Computed values

Calculations on ordered KBr0.625Cl0.375 (space group R-3m) with r2SCAN+rVV10 yield a 3p orbital population per K atom (occupied states) of 6.0, a mean energy of the filled potassium 3p states measured from the valence band edge of -11.37 eV, a 4p orbital population per Br atom (occupied states) of 5.8, a mean energy of the filled bromine 4p states measured from the valence band edge of -0.47 eV, a 3p orbital population per Cl atom (occupied states) of 5.8 and a mean energy of the filled chlorine 3p states measured from the valence band edge of -0.94 eV.
With r2SCAN, we obtain for Ba3In2TeO9 (space group P-3m1) a 5p orbital population per Ba atom (occupied states) of 5.9, a mean energy of the filled barium 5p states measured from the valence band edge of -10.78 eV, a 5s orbital population per In atom (occupied states) of 0.5, a mean energy of the filled indium 5s states measured from the valence band edge of -5.43 eV, a 5p orbital population per In atom (occupied states) of 0.7 and a mean energy of the filled indium 5p states measured from the valence band edge of -3.67 eV.
With r2SCAN with HSE06 band edges, we obtain for Ge vacancy in LiAlGe (space group F-43m) (remark: further charges may be stable) an unpaired-spin count for q = +1 of 1.
With r2SCAN, we obtain for La5ScIn6 (space group Immm) a hyperbolic bandwidth of 0.00 eV and an average imaginary part of the interband relative permittivity (800–2500 nm) of 40.
Calculations on CsAgRuCl6 (space group C2) with r2SCAN+rVV10 yield an energy above hull (E_hull) of 80 meV per atom, an atomisation energy per atom of 3.16 eV atom⁻¹ and a mass density of 3.26 g/cc.
Calculations on Mg2Ir2In (space group P4/mbm) with r2SCAN yield a mean net atomic charge of Mg from Bader analysis of 1.60 e, a mean net atomic charge of Ir from Bader analysis of -1.76 e and a mean net atomic charge of In from Bader analysis of 0.32 e.
Calculations on Fe6AlGe (space group P4/mmm) with PET-OMat-S (machine-learned potential) yield a bulk modulus B_0 of 138 GPa.
Calculations on 2H-YCuO2 (space group P63/mmc) (+1.6% uniaxial strain along [0001]) with r2SCAN+D3(BJ)-ATM yield an average volume per atom of 15 A^3/atom.
Calculations on Ti2PdPtZn4 (space group P-4m2) with r2SCAN yield a ΔH_f of -0.5 eV atom⁻¹.
Calculations on RbHgF2 (space group Pm) with r2SCAN shifted to the HSE06 gap yield a n(589 nm) at 32° from c of 1.64, a real part of the refractive index for E ∥ b at 589 nm of 1.69 and a n(589 nm) at 47° from the a axis of 1.89.
With r2SCANh, we obtain for RuGe53 (space group F-43m) an average volume per atom of 23 A^3/atom.
With HSE06, we obtain for the Cd_Ag defect in AgCrP2S6 (space group P2/c) (substituted fraction x = 1/4) (remark: not the ground state) a theoretical width of the largest electronic gap close to E_F of 1.787 eV, a theoretical ε(lowest unoccupied) − ε(highest occupied) of 0.000 eV, a total spin magnetic moment of the cell of 11 μB and a maximum spin magnetic moment on a single atom of 2.862 μB. When undoped AgCrP2S6 (P2/c) is measured, the optical gap is 1.32 eV (300 K, absorption onset from transmission and reflection).
Calculations on MgGeS2 (space group P63mc) with rVV10 yield a lowest q = 0 optical phonon frequency ν_opt (minus sign if imaginary) of 19.57 1/cm.
With PBEsol, we obtain for La2Mo2C3 (space group C2/m) a density of states within about 0.2 eV of the Fermi energy of 0.419 states/eV per atom.
Calculations on Hf4ON (space group P21/c) with r2SCAN yield a DOS at E_F of 0.43 per eV per atom.
Calculations on R-3m PtTe(0001) on P42/nmc ZrO2(001) with r2SCAN+rVV10 (remark: this method failed a lab check: work of separation) yield a W_sep of 0.41 J/m2.
Calculations on CdSnPAs (space group I212121) (-1% isotropic strain within the (100) plane) with PET-OMAD-S (machine-learned potential) (remark: without LO-TO splitting) yield an ω_max(Γ) of 324 1/cm.
With r2SCAN, we obtain for Zr2Ni5Rh (space group Pbam) a free-carrier plasma frequency of 3.32 eV, an rms band velocity at the Fermi level of 3.22 ×10⁵ m/s, a ρλ of 19.7 ×10⁻¹⁶ Ω m², a smallest intraband plasma frequency of 3.18 eV, a highest plasma frequency ω_p in any direction of 3.52 eV and a resistivity–mean free path product along the best axis of 17.4 ×10⁻¹⁶ Ω m².
With r2SCAN+rVV10, we obtain for Ra4SnI4 (space group C2/m) an energy above hull (E_hull) of 17 meV per atom, an atomisation energy per atom of 3.35 eV atom⁻¹, a mass density of 5.71 g/cc and a formation energy per atom including spin-orbit coupling of -1.563 eV atom⁻¹.
Calculations on MgCoSn4 (space group I4/mcm) with r2SCAN yield an average volume per atom of 22 A^3/atom.
Calculations on CrRh2Zn (space group P4/mmm) with r2SCAN yield a principal component of the electric field gradient at the chromium site of -1.50 ×10²¹ V/m², an electric field gradient asymmetry η at the chromium nucleus of 0.56, a Cr quadrupolar coupling magnitude of 5.42 MHz, a highest Cr NQR frequency of 2.85 MHz, a principal component of the electric field gradient at the rhodium site of -2.44 ×10²¹ V/m² and an electric field gradient asymmetry η at the rhodium nucleus of 0.52.
Calculations on NaNO3(10-11)/ZnO(11-20) with r2SCAN+rVV10 with HSE06 band edges yield a valence band discontinuity ΔE_v (positive if higher in NaNO3) of -1.44 eV and a conduction band discontinuity ΔE_c (positive if higher in NaNO3) of 1.16 eV.
Calculations on Ac6TeO12 (space group R-3) with r2SCAN yield a NN Te–O separation of 1.97 angstrom and a NN Ac–O separation of 2.43 angstrom.
With HISS, we obtain for Co3Ni3Sn2 (space group Pm) a density of states within about 0.2 eV of the Fermi energy of 0.263 states/eV per atom, a DOS spin polarization near E_F of -2.98 % and a maximum spin magnetic moment on a single atom of 1.890 μB.
With r2SCAN, we obtain for CrNb2Se4 (space group C2/m) an Im ε_inter at ħω = 0.5 eV of 22, an Im ε_inter at ħω = 0.75 eV of 17, an Im ε_inter at ħω = 1 eV of 11, an Im ε_inter at ħω = 1.25 eV of 12, an Im ε_inter at ħω = 1.5 eV of 13 and an Im ε_inter at ħω = 2 eV of 12.
Calculations on amorphous Fe76Ta13W11 with r2SCAN (remark: a learned potential made the glass) yield a ρ of 10.920 g/cc, a mean coordination of 12.685, an avg. bond length of 2.664 angstrom and an energy of formation of 0.201 eV atom⁻¹.
With PBEsol, we obtain for TiTa2Al2 (space group P4/mbm) (at the lattice parameters of TiMo2Al2) a bulk modulus B_0 of 221 GPa.
With r2SCAN, we obtain for ordered Zr0.75Ti0.25 (space group Cmcm) a DOS at E_F of 0.81 per eV per atom.
With HSE06 with spin–orbit coupling, we obtain for electron transport in SnTeSe4 (space group P2/m) a peak τ-scaled power factor σS²/τ at 300 K of 2.8 ×10¹⁰ W/(m K² s), a peak τ-scaled power factor σS²/τ at 600 K of 10 ×10¹⁰ W/(m K² s) and a peak τ-scaled power factor σS²/τ at 900 K of 22 ×10¹⁰ W/(m K² s).
Calculations on KSnBrF2 (space group P21/m) with r2SCAN+rVV10 yield a principal component of the electric field gradient at the potassium site of 1.79 ×10²¹ V/m², an electric field gradient asymmetry η at the potassium nucleus of 0.45, a K quadrupolar coupling magnitude of 2.61 MHz, a highest K NQR frequency of 1.35 MHz, a principal component of the electric field gradient at the tin site of -21.8 ×10²¹ V/m² and an electric field gradient asymmetry η at the tin nucleus of 0.23.
With r2SCAN+rVV10, we obtain for ordered Mg0.5Zn0.5Br2 (space group C2/m) a m_h* (DOS) of 6.7 m0, a N_V (300 K) of 4.4e+20 cm^-3 and a valence-band separation E_v1 − E_v2 of 0.00 eV.
Calculations on N on S's site next to Ta on W's site in 2H-WS2 (space group P63/mmc) with r2SCAN yield a lowest energy found at a separation of 3.96 Å relative to the nearest-neighbor pair (charge state -2) of -0.15 eV, a lowest energy found at a separation of 4.6 Å relative to the nearest-neighbor pair (charge state -2) of -0.45 eV and a lowest energy found at a separation of 5.06 Å relative to the nearest-neighbor pair (charge state -2) of -0.14 eV.